{"formula": "Ca2STe", "sg": "R-3m", "xc": "HSE06 hybrid DFT", "calculated band gap [eV]": 2.19}
{"formula": "MnPd2Al4", "sg": "R-3m", "xc": "HISS", "D(E) averaged from about 0.2 eV below to about 0.2 eV above E_F [states/eV per atom]": 0.189, "spin polarization around the Fermi energy [%]": 30.33, "maximum local spin moment [Bohr magnetons]": 4.069}
{"formula": "YAlO3", "sg": "P2_1/m", "xc": "r2SCAN meta-GGA", "hole effective mass (harmonic mean over directions) [m_e]": 1.893, "Hill-averaged shear modulus G_H [GPa]": 61.56, "isotropic Young's modulus in the Voigt–Reuss–Hill (VRH) scheme [GPa]": 161.8, "Hill-averaged Poisson ratio": 0.314, "longitudinal wave velocity of the polycrystalline aggregate [km/s]": 7.466, "experiment": "YAlO3 (Pnma): longitudinal speed of sound = 8.13 km/s (at room temperature, from the elastic moduli and density)"}
{"formula": "KBiW2O8", "sg": "C2/c", "xc": "r2SCAN meta-GGA", "shear modulus [GPa]": 33.9, "Young's modulus [GPa]": 90.4, "Poisson ratio": 0.33, "ρ [g/cm³]": 7.46, "modulus of hydrostatic compression [GPa]": 87.8, "universal anisotropy factor A_U": 0.79, "experiment": "density = 7.57 g/cm³ (single crystal)"}